In experiments on SnSe2 (P-3m1), the volume is 25.74 Å³/atom (diffraction). We ran DFT-r2SCAN on orthorhombic SnSe2 (#20) and found that its atomic volume is 35.9 Å^3/atom.